First-principles data

When Zr2RhSi [Pmc21] is calculated with r2SCAN meta-GGA, the ⟨q_Bader⟩(Zr) is 1.54 e, the ⟨q_Bader⟩(Rh) is -1.73 e and the ⟨q_Bader⟩(Si) is -1.35 e.
When the N_i-N_i associate in AlN is calculated with r2SCAN meta-GGA (remark: the host may rearrange around N_i–N_i(-4); N_i–N_i(-4) may not be converged; N_i–N_i(-6) is lower with its parts further apart; the host may rearrange around N_i–N_i(-6); N_i–N_i(-6) may not be converged; at or just beyond a band edge in HSE06), the transition level ε(4−/6−) measured from the VBM is 5.08 eV.
We ran r2SCAN meta-GGA on monoclinic Hf4Nb2In3C3 [No. 15] and found that its orbital-resolved DOS at E_F for Hf 5d (eV⁻¹ per Hf atom) is 0.57, its orbital-resolved DOS at E_F for Nb 4d (eV⁻¹ per Nb atom) is 0.94, its orbital-resolved DOS at E_F for In 5s (eV⁻¹ per In atom) is 0.017, its orbital-resolved DOS at E_F for In 5p (eV⁻¹ per In atom) is 0.12 and its orbital-resolved DOS at E_F for C 2p (eV⁻¹ per C atom) is 0.044.
We ran HSE06 hybrid DFT on a disordered solid solution of CoxMg1−xF2 (x = 0.25) [No. 136] and found that its theoretical bandgap is 5.15 eV.
When monoclinic MoO2(10-1) grown on Te(10-10) is calculated with r²SCAN+rVV10 (remark: this method failed a lab check: work of separation), the interfacial work of separation is 0.24 J m-2.
We ran r2SCAN meta-GGA on monoclinic MnCoPt6 [No. 12] and found that its local magnetic moment on Mn is 4.04 Bohr magnetons and its local magnetic moment on Co is 2.31 Bohr magnetons.
We ran r²SCAN+U+rVV10 on monoclinic CoO2 [No. 12] (absolute temperature 300 K) and found that its lattice thermal conductivity (k_L) is 150 W m-1 K-1, its lattice thermal conductivity κ_l in the absence of isotopic disorder is 160 W m-1 K-1, its lattice thermal conductivity κ_L for 100 nm grains is 69 W m-1 K-1, its lattice thermal diffusivity α_L is 55 mm²/s, its isochoric heat capacity per unit volume is 2.81 MJ/(m³ K) and its heat-capacity-weighted anharmonic phonon linewidth as a percentage of frequency is 0.30.
When orthorhombic Ca3BiP [No. 59] is calculated with r²SCAN+rVV10 shifted to the HSE06 gap, the RI (long-wavelength limit) is 3.01, the ε_∞ is 9.09, the refractive index at 589 nm is 3.95, the birefringence in the long-wavelength limit is 0.156, the Δn(589 nm) is 0.661 and the photon energy hν at the 1 per micron onset of direct absorption is 1.50 eV.
When Ca8Zn3Ag [P422] is calculated with PET-MAD-S 1.6 (machine-learned potential), the formation energy is -0.16 eV per atom.
We ran r2SCAN meta-GGA on MoSi2-type Ti2Zn [I4/mmm] and found that its dimensionless electron–phonon coupling (EPC) strength λ is 0.61, its Σλ_ν/λ for the three lowest phonon branches (ν = 1–3) is 49 %, its T_c is 3.0 K, its anisotropic superconducting transition temperature is 3.5 K, its McMillan T_c is 3.4 K and its Tc (Allen-Dynes) is 3.5 K.
When trigonal PdCuSb2 [No. 164] is calculated with r2SCAN meta-GGA, the atomic volume is 20.0 Å^3/atom.
We ran r2SCAN meta-GGA on rhombohedral Li3EuMnN3 [No. 148] and found that its μ_0M_s is 0.91 T.
When monoclinic C5Br8F4N2O [No. 15] is calculated with DFT-LDA, the theoretical bandgap is 2.53 eV.
We ran r²SCAN+rVV10 on orthorhombic Rb2NaMgCl5 [No. 36] and found that its electron DOS mass m_de is 0.43 m_0, its conduction-band effective DOS at 300 K is 7.1e+18 cm^-3, its energy difference between the first and second conduction bands is 0.62 eV, its effective mass of holes is 4.0 m_0, its m_h* (DOS) is 7.9 m_0 and its VB effective density of states at 300 K is 5.6e+20 cm^-3.
We ran HSE06 hybrid DFT on monoclinic In4BAs2PSb2 [No. 8] and found that its theoretical lowest direct band-gap energy E_dir is 0.389 eV.
We ran r²SCAN+rVV10 with HSE06 band edges on Mg_Al in tetragonal ordered In0.5Al0.5Sb [No. 122] (at the chemical potential limit most favorable to the defect) and found that its energy of defect formation with the Fermi level at the gap centre is 0.21 eV.
When chrysene (C18H12) is calculated with HSE06+D3, the atomic volume is 9.5 Å^3/atom. As measured, it has a volume of 9.49 Å³/atom (125 K, diffraction).
We ran r²SCAN+rVV10 on MgPd(110) grown on GaGeTe(0001) (remark: this method failed a lab check: work of separation) and found that its interfacial work of separation is 0.67 J m-2.
When CB electrons in orthorhombic LaAsTe [No. 62] is calculated with HSE06+SOC, the Seebeck coefficient at 300 K and a carrier concentration of 1e+18 cm⁻³ is -351 uV/K, the Seebeck coefficient at 300 K and a carrier concentration of 1e+19 cm⁻³ is -169 uV/K, the Seebeck coefficient at 300 K and a carrier concentration of 1e+20 cm⁻³ is -67 uV/K and the Seebeck coefficient at 300 K and a carrier concentration of 1e+21 cm⁻³ is -31 uV/K.
When orthorhombic BAlAs2 [No. 25] ((001) in-plane biaxial strain of +1.5%) is calculated with DFT (PBEsol) (remark: without LO-TO splitting), the maximum zone-center phonon frequency (no LO-TO splitting) is 612 cm-1.
When orthorhombic Sr3Al2P4 [No. 58] is calculated with r²SCAN+rVV10, the maximum phonon wavenumber is 442 cm-1, the ω_LO,max at Γ is 442 cm-1, the average phonon wavenumber is 214 cm-1, the Debye temperature from the mean lattice vibrational frequency is 411 K, the maximum phonon gap width Δω_max is 0 cm-1 and the vibrational zero-point energy is 39.8 meV atom⁻¹.
When ScAuGe [F-43m] is calculated with r2SCAN meta-GGA, the ε_∞ is 19.4, the ionic permittivity is 1.21, the index of refraction (n) is 4.41, the birefringence is 0.000, the normal-incidence reflectance below the band gap is 0.397 and the electronic part of the polarisability (α_el) is 12.4 Å³ per formula unit.
When Cs2NaTlF6 [Fm-3m] is calculated with r2SCAN meta-GGA, the Froehlich coupling parameter of the electron polaron is 5.15, the polaron binding energy for electrons is 187 meV, the polaron mass for electrons is 3.3 m_0, the Fröhlich polaron coupling constant for holes is 21.1 and the mean energy of the longitudinal polar phonons is 34 meV.
When sudovikovite (PtSe2) is calculated with r²SCAN+rVV10, the orbital-resolved DOS at E_F for Pt 5d (eV⁻¹ per Pt atom) is 0.069 and the orbital-resolved DOS at E_F for Se 4p (eV⁻¹ per Se atom) is 0.078.